DFT results

We ran DFT (r2SCAN) on tetragonal TcAlSi (No. 107) and found that its V/N is 13 Å3/atom.
When rhombohedral In2CoNiSn2 (No. 160) is calculated with BEEF-vdW, the V/N is 21 Å3/atom.
When wurtzite MgSe (P63mc) (-4.5% biaxial strain in the (10-10) plane) is calculated with DFT (PBEsol), the V/N is 25 Å3/atom.
We ran DFT (r2SCAN) on tetragonal LiCa2YHf3ZrO12 (No. 76) and found that its V/N is 12 Å3/atom.
When monoclinic Ba2GeS4 (No. 11) is calculated with DFT (r2SCAN), the V/N is 28 Å3/atom. In the lab, Ba2GeS4 (Pnma) shows a volume of 26.92 Å³/atom (diffraction).
When Zn2Sn2Sb3As (C2) is calculated with r2SCAN+rVV10, the V/N is 29 Å3/atom.
When tetragonal Y2Ru5ZnB2 (No. 127) is calculated with DFT (r2SCAN), the V/N is 14 Å3/atom.
When orthorhombic ZrRuO4 (No. 29) is calculated with DFT (r2SCAN), the V/N is 11 Å3/atom.
We ran r2SCAN+rVV10 on orthorhombic Ac2NBr3 (No. 72) and found that its V/N is 30 Å3/atom.
When Sr2NiIr3Ge4 (P-4m2) is calculated with DFT (r2SCAN), the V/N is 19 Å3/atom.
When orthorhombic Mg3TcN4 (No. 31) is calculated with DFT (r2SCAN), the V/N is 13 Å3/atom.
We ran r2SCAN+rVV10 on monoclinic RbKGe2Br6 (No. 15) and found that its V/N is 38 Å3/atom.
We ran r2SCAN+rVV10 on Nb3As2Te2 (R3m) and found that its V/N is 21 Å3/atom.
When cubic Lu3ScSb4 (No. 221) (-3% uniaxial strain along [111]) is calculated with rMS-RPBEl, the V/N is 27 Å3/atom.
When triclinic AuCuInGaTe3Se (No. 1) is calculated with DFT (r2SCAN), the V/N is 29 Å3/atom.
When TiPoO4 (Cc) is calculated with r2SCANh, the V/N is 12 Å3/atom.